Calculated properties

Formula  Space group  System  Theory  Remark  Result  expt.
La4CoSnBi intermetallic  Cmcm, No. 63  -  r2SCAN meta-GGA  -  mean Bader basin volume (La) 25.9 Å³; mean Bader basin volume (Co) 20.4 Å³; mean Bader basin volume (Sn) 50.3 Å³; mean Bader basin volume (Bi) 49.8 Å³  -
ordered Mg0.25Cd0.25Zn0.5Te  I-42m, No. 121  -  strained cells' stresses (r²SCAN)  -  longitudinal modulus, as AMSET was given it 68 GPa  -
YTaN2O  P4mm, No. 99  with the lattice vectors of LaTaN2O  HSE06 hybrid DFT  -  calculated smallest direct gap 2.062 eV  unstrained YTaN2O (alloy, Pnma): band gap 2.1 eV (diffuse reflectance)
Fe3Cr2Ti(PO4)6  P1, No. 1  -  r²SCAN+U  -  electron mass (at 3° from c) 3.7 m_e; electron mass (at 23° from the normal to the bc plane) 20 m_e; electron mass (at 5° from the normal to the ac plane) 45 m_e  -
TiSn9O20 (titanium tin oxide)  C2/m, No. 12  tin interstitial  r²SCAN with HSE06 band edges  further charges may be stable  transition level below conduction band (+4/+3) 1.04 eV; transition level above valence band (+2/+1) 3.20 eV; transition level below conduction band (+2/+1) 0.07 eV; transition level above valence band (+1/0) 3.25 eV; transition level below conduction band (+1/0) 0.02 eV  -
AgCuBr3 (silver copper bromide)  C2/c, No. 15  -  r²SCAN+U+rVV10  -  mean Bader charge (Ag) 0.61 e; mean Bader charge (Cu) 0.62 e; mean Bader charge (Br) -0.41 e  -
Ta4Mo3  C2/m  -  r2SCAN meta-GGA  -  width of hyperbolic range 0.00 eV; mean interband ε2 from 800 to 2500 nm 37  -
SrCa2GaN (strontium calcium gallium nitride)  P4/mmm, No. 123  -  r²SCAN+rVV10  -  quadrupole coupling size (Ca) 10.2 MHz; highest NQR line (Ca) 2.19 MHz; field gradient Vzz (Ga) -6.48 ×10²¹ V/m²; field gradient's asymmetry (Ga) 0.89; quadrupole coupling size (Ga) 26.8 MHz; highest NQR line (Ga) 15.0 MHz  -